perovskite BaZrS3 was studied in LDA, where its static dielectric constant equals 64. Measurements on BaZrS3 (Pnma) find a static permittivity of 80 (distorted perovskite (GdFeO3 type), single crystal, impedance spectroscopy).

Within r²SCAN, orthorhombic Y3Sc (space group No. 63) is found to have a formation energy of 0.0 eV per atom.

P6/mmm MgB2(0001) on Fm-3m Na2O(110), fit 4 was studied in r2SCAN+rVV10, where its shortest distance across equals 1.35 Å and its interface dipole equals 4.40 eV.

AgHg2InTe4 (space group I-42m) was studied in PET-OMat-S+D3(BJ) (machine-learned potential), where its shear modulus (Hill average) equals 13.16 GPa, its Young's modulus (Hill average) equals 35.68 GPa, its elastic constant C11 equals 51.08 GPa, its elastic constant C12 equals 36.57 GPa, its elastic constant C13 equals 36.14 GPa and its elastic constant C33 equals 50.19 GPa.

tetragonal Ba2IrAu3Sn4 (space group No. 115) was studied in r²SCAN, where its mean Bader charge (Ba) equals 1.33 e, its mean Bader charge (Ir) equals -1.06 e, its mean Bader charge (Au) equals -1.00 e and its mean Bader charge (Sn) equals 0.35 e.

Within r²SCAN, cubic BaPtGa (space group No. 198) is found to have a wavelength (dip in reflectance) of 660 nm and a reflectance (dip in reflectance) of 36 %.

Free carriers (electrons) in monoclinic ScVO4 (space group No. 13) was studied in r2SCAN + spin-orbit coupling, where its Seebeck coefficient at 300 K (doping 1e+18 per cm³) equals -734 μV/K, its Seebeck coefficient at 300 K (doping 1e+19 per cm³) equals -536 μV/K, its Seebeck coefficient at 300 K (doping 1e+20 per cm³) equals -340 μV/K and its Seebeck coefficient at 300 K (doping 1e+21 per cm³) equals -157 μV/K.

rhombohedral Sc2Ir3Sn2 (space group No. 160) was studied in MACE-MPA-0 (machine-learned potential), where its shear modulus (Hill average) equals 61.61 GPa, its Young's modulus (Hill average) equals 161.8 GPa, its elastic constant C11 equals 237.8 GPa, its elastic constant C12 equals 117.2 GPa, its elastic constant C13 equals 91.22 GPa and its elastic constant C33 equals 227.8 GPa.